Simulation summary

Ge7SnTe8(11-20) slab in R3m, #160, top layer a half-occupied layer of Ge4Te4, then SnGe3Te4, from the bulk band edges by HSE06 hybrid DFT => surface electron affinity (EA) 3.91 eV
CoGa3Mn2 in P4/mmm, #123 by r2SCAN meta-GGA => largest atomic magnetic moment 3.39 μ_B, magnetisation μ0M 0.00 T, absolute value of the spin polarization at EF 0.00 %, energy advantage of parallel spin alignment over the best alternative arrangement -35 meV per magnetic atom
BrCrHoO4 in C2/m, #12 by r2SCAN meta-GGA => ΔE(VB1–VB2) 0.74 eV
IrMg3 in P6_3/mmc, #194 by r2SCAN meta-GGA => real part of the dielectric constant at a wavelength of 633 nm -2.6, dielectric loss factor ε″ at 633 nm wavelength 17
CrGa2O6V in R3, #146 by HSE06 hybrid DFT => highest Cr on-site moment magnitude within atom-centered spheres 2.49 μ_B, highest V on-site moment magnitude within atom-centered spheres 1.55 μ_B
Ca2Cu3Ga4Mg in P-4m2, #115 by r2SCAN meta-GGA => bulk modulus K 69 GPa
KCoScCl6 in C2 by r2SCAN+U+rVV10 => formation enthalpy -1.94 eV atom⁻¹
Ac2Ba3N6Pu in C2/m, #12 by r2SCAN meta-GGA => shortest Pu–N distance 2.13 Å, shortest Ac–N distance 2.67 Å, shortest Ba–N distance 2.70 Å
Hf2TaZn in P4/mmm by r2SCAN meta-GGA => shear modulus of elasticity 43.4 GPa, tensile modulus 117 GPa, transverse contraction ratio 0.35, density 13.1 g/cm^3, bulk modulus B 132 GPa, AU 5.3
C2F5LaN4Sr3 in Cm, #8 by r2SCAN meta-GGA => formation enthalpy -2.59 eV atom⁻¹
PbTaF7 in P21/m by r2SCAN meta-GGA => mean Bader charge on lead atoms 1.72 e, mean Bader charge on tantalum atoms 3.29 e, mean Bader charge on fluorine atoms -0.72 e
GdO6PtSb in P312, #149 by r2SCAN meta-GGA => effective mass of conduction electrons within the a–b plane 2.6 m0, electron effective mass along the c axis 3.6 m0
DyPd2Sn(110) slab in Fm-3m, #225, top layer DyPd2Sn, then DyPd2Sn by r2SCAN meta-GGA => outward shift δz of outer Dy atoms with respect to mid-slab 0.20 Å, outward shift δz of outer Pd atoms with respect to mid-slab -0.14 Å, outward shift δz of outer Sn atoms with respect to mid-slab 0.02 Å
AsMg2N3 in Cmc2_1, #36, N self-interstitial (N_i), at the chemical potentials of the host's decomposition phases by r2SCAN with HSE06 band edges (remark: further charges may be stable) => formation energy ΔEf with the Fermi level at the center of the bandgap 4.21 eV
Al7As3P2Sb2 in R3m, #160, +1.5% (10-10) biaxial strain by PET-MAD-S 1.6 (machine-learned potential) => atomic volume 24.5 Å³ per atom
AsPaTe in I4/mmm, #139 by r2SCAN+rVV10 => N(EF) with SOC 0.96 per eV per atom
Bi2O5Sr2 in Pnma, #62, conduction-band electrons by r2SCAN + SOC => maximum PF/τ at room temperature 21 ×10¹⁰ W/(m K² s), maximum PF/τ at 600 K 45 ×10¹⁰ W/(m K² s), maximum PF/τ at 900 K 66 ×10¹⁰ W/(m K² s)
KPb in I41/acd by HSE06 hybrid DFT => computed band-gap energy 0.76 eV
CRuTi in P-62m, #189 by r2SCAN meta-GGA => electronic density of states at the Fermi level N(EF) 0.60 per eV per atom
In3La3Pd2 in P-62m, #189 by r2SCAN meta-GGA => intraband plasma frequency 3.28 eV, root-mean-square Fermi velocity 3.93 ×10⁵ m/s, product of electrical resistivity ρ and carrier mean free path λ 19.2 ×10⁻¹⁶ Ω m², smallest intraband plasma frequency 2.75 eV, ωp,max 4.14 eV, ρλ product along the best axis 11.4 ×10⁻¹⁶ Ω m²
Sc2Te4Ti in Cmmm, #65 by r2SCAN meta-GGA => net spin moment 0.21 μ_B/atom
AgO4P in C2/c, #15 by r2SCAN meta-GGA => εs 7.9
B0.38N0.38H0.24 glass (ρ = 3.210 g/cm³) by r2SCAN+rVV10 (remark: a learned potential made the glass; the glass is under strong stress) => harmonic specific heat at 100 K 0.0691 J/g·K, harmonic specific heat at 150 K 0.197 J/g·K, harmonic specific heat at 200 K 0.366 J/g·K, harmonic specific heat at 250 K 0.555 J/g·K, harmonic specific heat at room temperature 0.747 J/g·K, harmonic specific heat at 400 K 1.10 J/g·K
NaBiVCl6 in P-31c by r2SCAN+U+rVV10 => hole effective mass in the ab plane 11 m0, c-axis hole mass mh,c 15 m0
C11H13N3O3 in P2_1, #4 by r2SCAN+rVV10 shifted to the HSE06 gap => direct absorption onset at α = 1 μm⁻¹ 4.02 eV, computed absorption threshold measured from the band-gap energy 0.19 eV, direct absorption onset at α = 10 μm⁻¹ 4.02 eV, direct absorption coefficient at 589 nm 0.00 per μm, maximum theoretical PV efficiency for a 0.5-micrometer-thick absorber (direct absorption only) 0.0 %
F3Ge3O4P in P1, #1, p-type transport by HSE06 + SOC => thermopower at 900 K for a doping level of 1e+18 cm⁻³ 773 μV K⁻¹, thermopower at 900 K for a doping level of 1e+19 cm⁻³ 575 μV K⁻¹, thermopower at 900 K for a doping level of 1e+20 cm⁻³ 378 μV K⁻¹, thermopower at 900 K for a doping level of 1e+21 cm⁻³ 187 μV K⁻¹
Nb4O11Sr in P6_322, #182, conduction-band electrons by r2SCAN + SOC => thermopower at room temperature for a doping level of 1e+18 cm⁻³ -682 μV K⁻¹, thermopower at room temperature for a doping level of 1e+19 cm⁻³ -485 μV K⁻¹, thermopower at room temperature for a doping level of 1e+20 cm⁻³ -295 μV K⁻¹, thermopower at room temperature for a doping level of 1e+21 cm⁻³ -139 μV K⁻¹
C4H4BrN2NaO3 in C2/c, F on O's site, site 8f at 0.15 0.36 0.86 by r2SCAN+rVV10 with HSE06 band edges => zero-phonon line for electron capture in charge state 0 2.45 eV, lattice reorganization energy λ (e⁻ capture, initial q = 0) 2.67 eV
Eu on an AlGaAs2 (001) substrate by r2SCAN meta-GGA => interfacial energy -2.02 J m-2
As5Ga4Sb in R3m, #160 by vdW-DF-cx (remark: doubtful: it includes the strain energy of another functional's geometry) => formation enthalpy -0.11 eV atom⁻¹
Mn3O10Sr4 in Cmce, #64 by r2SCAN+U => elastic tensor component C11 221 GPa, elastic tensor component C12 74.1 GPa, elastic tensor component C13 63.7 GPa, elastic tensor component C22 235 GPa, elastic tensor component C23 81.3 GPa, elastic tensor component C33 167 GPa
strontium thioindate (SrIn2S4) in Fddd, #70 by r2SCAN+rVV10 => atomic volume 25.7 Å³ per atom; vs experiment: volume = 25.66 Å³/atom (diffraction)